| Crystal | Space group | Case | Method | Result | expt. |
|---|---|---|---|---|---|
| FeCr3(PO4)6 | P1 | - | r2SCAN+U | ρ 3.09 g/cm^3 | - |
| NiPdCu8In2 | Immm | - | r²SCAN | average DOS within approximately ±0.4 eV of the Fermi level 0.379 states/eV per atom; maximum phonon frequency at Γ (simulation cell) 241.8 cm^-1 | - |
| La3BiNSe | P21/m | - | r2SCAN+rVV10 | N quadrupolar coupling constant CQ (absolute value) 0.576 MHz; highest-frequency N NQR line 0.446 MHz; Vzz at the Se nucleus -1.01 ×10²¹ V/m²; Se quadrupolar asymmetry parameter ηQ 0.77 | - |
| SnS2 | P63/mmc | - | HSE06 | calculated smallest direct gap 2.53 eV; calculated band gap with SOC 2.25 eV; calculated direct band gap with SOC 2.52 eV | SnS2 (P-3m1): smallest direct gap 2.88 eV (optical measurement); SnS2 (berndtite, P-3m1): band gap 2.1 eV |
| BaSrInSn | Amm2 | - | r²SCAN | B0 30 GPa | - |
| LaSe2I2 | P-1 | - | r2SCAN+rVV10 shifted to the HSE06 gap | long-wavelength index of refraction 2.26; high-frequency dielectric constant ε∞ 5.09; n at 589 nm 2.77; long-wavelength birefringence 0.340; Δn at 589 nm 1.065; E_onset (direct absorption, α = 1/μm) 2.06 eV | - |
| ScAlO3 perovskite | - | Ag dopant on an Al site (AgAl), sublattice concentration 1/8 | HLE17 | total spin moment ms of the cell 2 μ_B; largest local magnetic moment (spin contribution) 0.651 μ_B | - |
| Cs2VPoSe2 | C2/m | - | r2SCAN+rVV10 | average Bader volume per Cs atom 40.5 Å3; average Bader volume per V atom 12.2 Å3; average Bader volume per Po atom 58.6 Å3; average Bader volume per Se atom 42.1 Å3 | - |